First-principles data

Crystal  Space group  System  Functional  Remark  Result  experimental value
buetschliite (K$_{2}$Ca(CO$_{3}$)$_{2}$)  -  positive charge carriers (holes)  r2SCAN + SOC  -  thermopower S with 1e+18 carriers/cm³ at 900 K 783 uV/K; thermopower S with 1e+19 carriers/cm³ at 900 K 585 uV/K; thermopower S with 1e+20 carriers/cm³ at 900 K 387 uV/K; thermopower S with 1e+21 carriers/cm³ at 900 K 196 uV/K  -
V$_{4}$GaSiN$_{2}$  #187  -  r2SCAN  -  V$_{zz}$ at the Ga nucleus -13.6 ×10²¹ V/m²; (V$_{xx}$ − V$_{yy}$)/V$_{zz}$ at the Ga site 0.09; Ga quadrupolar coupling constant C$_{Q}$ (absolute value) 56.1 MHz; highest pure quadrupole resonance frequency of gallium 28.1 MHz; V$_{zz}$ at the Si nucleus -7.45 ×10²¹ V/m²; (V$_{xx}$ − V$_{yy}$)/V$_{zz}$ at the Si site 0.07  -
AgBiZnO4  Imma  -  r2SCAN  -  average second-order on-site IFC of Ag atoms 69 N/m; average second-order on-site IFC of Bi atoms 372 N/m; average second-order on-site IFC of Zn atoms 112 N/m; average second-order on-site IFC of O atoms 145 N/m  -
C$_{6}$H$_{8}$B$_{2}$O$_{4}$  #2  -  r2SCAN+rVV10  -  ΔE$_{f}$ -0.7 eV atom⁻¹  -
HoTe(100) [Fm$\bar{3}$m]/CdSe(100) [F$\bar{4}$3m]  -  -  r2SCAN+rVV10 with HSE06 band edges  this method failed a lab check: a barrier's change between two metals on one substrate; 4f levels left out  Φ$_{Bn}$ -0.541 eV; Φ$_{Bp}$ 1.93 eV  -
C$_{3}$H$_{9}$In  #86  P = 4.5 GPa  rVV10  -  unit cell dimension a 12.01 Å; lattice parameter c 5.786 Å; ρ$_{calc}$ 2.545 g cm⁻³; mean NN distance 1.175 Å; distance from hydrogen to the closest atom in its first coordination shell 1.088 Å; longest H bond length in the first coordination shell 1.096 Å  C3H9In (P42/n) at ambient pressure: a = 13.045, c = 6.278 Å (100 K, diffraction)
AlAsS4  I222  -  r2SCAN+rVV10 and r2SCAN  -  longitudinal piezoelectric e constant maximised over direction 0.05 C/m2; absolute value of the hydrostatic piezoelectric charge coefficient 0.0 pC/N; highest electromechanical coupling constant K² (thickness mode) 0.3 %; maximum clamped-film piezoelectric constant e$_{31}$,f 0.18 C/m2; largest piezoelectric energy harvesting (PEH) figure of merit 0.84 GPa  -
Sr$_{2}$Pd$_{3}$CuZn$_{4}$  #115  -  vdW-DF-cx  -  average DOS within approximately ±0.4 eV of the Fermi level 0.365 states/eV per atom  -
CsVI$_{6}$  #216  -  PET-OMat-S (machine-learned potential)  without LO-TO splitting  ω$_{max}$(Γ) 131 1/cm  -
Ba$_{2}$SnS$_{3}$F$_{2}$ (0 0 1)  #62  terminated by 2 S over a half-occupied layer of Ba and S, from the bulk band edges  r2SCAN  -  valence band maximum below the vacuum level 5.1 eV  -
C$_{14}$H$_{18}$CuMo$_{4}$N$_{10}$O$_{13}$  #2  -  HSE06  -  calculated VBM–CBM gap 3.1 eV  -
BaPaBr$_{6}$  #12  -  r2SCAN+rVV10  -  electron mass 3° off the [101] direction 4.3 m₀; electron effective mass along [10$\bar{1}$] 13 m₀; effective mass of electrons along the crystallographic b axis 31 m₀  -
TiSe2  P63mc  -0.8% biaxial strain in the (0001) plane  HSE06+D3(BJ)  -  lowest zone-center optical phonon frequency (negative if imaginary) 30.34 1/cm  -
ordered CdTe$_{0.2}$Se$_{0.8}$  #156  -  r2SCAN+rVV10  -  average phonon frequency of the Cd atoms 99 1/cm; average phonon frequency of the Te atoms 111 1/cm; average phonon frequency of the Se atoms 144 1/cm  -
LiNbO3-type FeGaO3  R3c  -  r2SCAN  -  ρ$_{calc}$ 5.85 g cm⁻³; signed distance to the hull of all other phases (positive above) 41 meV/atom; cohesive energy of the solid 5.05 eV atom⁻¹  FeGaO3 (Pna21): density 5330 kg/m³
SrRh2Ga  R-3m  -  r2SCAN  -  intensity reflection coefficient at 450 nm 53 %; intensity reflection coefficient at 550 nm 60 %; intensity reflection coefficient at 633 nm 62 %; intensity reflection coefficient at 650 nm 61 %  -